Computed values

| Formula | Symmetry | Case | Functional | Remark | Result | observed |
|---|---|---|---|---|---|---|
| tetradymite-type Sb2SeTe2 | - | - | hybrid DFT (HSE06) | - | calculated largest energy gap near the Fermi level 0.467 eV; calculated gap between the highest occupied and lowest unoccupied levels 0.467 eV | band gap = 0.34 eV (296 K, optical transmission) |
| Li3Mg5PbBi3 | R3m | - | r²SCAN shifted to the HSE06 gap+SOC | - | long-wavelength index of refraction 3.74; ε∞ 14.0; n at 589 nm 3.91; long-wavelength birefringence 0.212; birefringence at 589 nm 0.012; absorption threshold for vertical transitions at α = 1 μm⁻¹ 0.65 eV | - |
| BaAg2SnSe2S2 | C2 | - | r²SCAN+rVV10 | - | formation energy -0.89 eV atom⁻¹ | - |
| TiGeTe4 | Cmc2_1 | - | r²SCAN+SOC | The undoped crystal's own electrons and holes change the coefficient by 10 μV/K or more up to 10¹⁸ per cm³ at 300 K, up to 10¹⁹ at 600 K and up to 10²⁰ at 900 K, and the second set's often at heavier doping and lower temperature too. Those values hang on the gap, and on giving electrons and holes the same relaxation time. r2SCAN usually makes a gap too narrow | intrinsic c-axis conductivity normalised by the relaxation time τ at room temperature 0.014 ×10¹⁸ per Ω m s; intrinsic c-axis conductivity normalised by the relaxation time τ at 600 K 0.36 ×10¹⁸ per Ω m s; intrinsic c-axis conductivity normalised by the relaxation time τ at 900 K 1.2 ×10¹⁸ per Ω m s | - |
| SrCuH3 | Cmc2_1 | - | DFT (r2SCAN) | - | average electron effective mass 0.62 m0 | - |
| LiNbO3-type ZnSnO3 | R3c | +3.6% uniaxial strain along [1-100], other dimensions held | hybrid DFT (HSE06) | - | calculated lowest direct bandgap 2.818 eV; E_strained − E_unstrained 13.89 meV atom⁻¹; σ_uniaxial (tensile > 0) 10.98 GPa | unstrained ZnSnO3 (R3c): band gap = 3.4 eV |
| Mn3AlC | Pm-3m | - | DFT (r2SCAN) | - | frequency-pressure slope of the highest phonon mode 6.8 cm-1/GPa; γi of the highest-frequency mode 1.18; smallest Gruneisen parameter of phonon modes at 50 cm-1 and above 0.45; K 116 GPa | - |
| Nb4Au | C2/m | - | LDA (VWN) | - | near-Fermi-level density of states (DOS, window half-width ≈ 0.2 eV) 0.925 states/eV per atom | - |
| SrY3V4O16 | P-4m2 | - | hybrid DFT (HSE06) | - | largest sphere-integrated O moment magnitude 0.19 μ_B; largest sphere-integrated V moment magnitude 0.12 μ_B | - |
| DySBr | Pmmn | conduction electrons | hybrid DFT (HSE06) | - | Seebeck coefficient (1e+18 cm⁻³ doping, 600 K) -696 μV K⁻¹; Seebeck coefficient (1e+19 cm⁻³ doping, 600 K) -500 μV K⁻¹; Seebeck coefficient (1e+20 cm⁻³ doping, 600 K) -312 μV K⁻¹; Seebeck coefficient (1e+21 cm⁻³ doping, 600 K) -152 μV K⁻¹ | - |
| PuSbSe | P4/nmm | - | r²SCAN+rVV10 | - | cohesive energy 4.47 eV atom⁻¹; density 9.57 g cm⁻³; formation energy E_f calculated with spin–orbit coupling (SOC) -1.372 eV atom⁻¹ | - |
| ScZr2InC | P4/mmm | - | DFT (r2SCAN) | - | Sc 3d PDOS at EF (states/eV/Sc atom) 0.52; Zr 4d PDOS at EF (states/eV/Zr atom) 0.80; In 5s PDOS at EF (states/eV/In atom) 0.001; In 5p PDOS at EF (states/eV/In atom) 0.020; C 2p PDOS at EF (states/eV/C atom) 0.057 | - |
| Ca5Mg | Cmmm | - | DFT (r2SCAN) | - | CIELAB lightness 90; a* value -2; b* (CIELAB color) 8; C*ab 8 | - |
| CaMo2O4 | Pnma | - | r²SCAN+U | - | ratio of bulk to shear moduli (K/G) 2.31; speed of sound (longitudinal) 6.69 km/s; transverse wave speed cT 3.51 km/s; mean sound velocity vm 3.92 km/s; θD 511 K; minimum lattice thermal conductivity 1.5 W/mK | - |
| ZnMnCrS4 | Imma | - | DFT (r2SCAN) | - | per-axis rms displacement of Zn atoms from equilibrium at 298 K 0.095 Å; per-axis rms displacement of Mn atoms from equilibrium at 298 K 0.087 Å; per-axis rms displacement of Cr atoms from equilibrium at 298 K 0.079 Å; per-axis rms displacement of S atoms from equilibrium at 298 K 0.088 Å | - |
| orthorhombic BaSi2O5 | - | vacancy on the O sublattice (V_O), Wyckoff 8d, x = 0.09, y = 0.04, z = 0.76, optimal growth conditions for forming this defect | r²SCAN with HSE06 band edges | further charges may be stable | defect formation energy E^f for a mid-gap Fermi level 0.93 eV | - |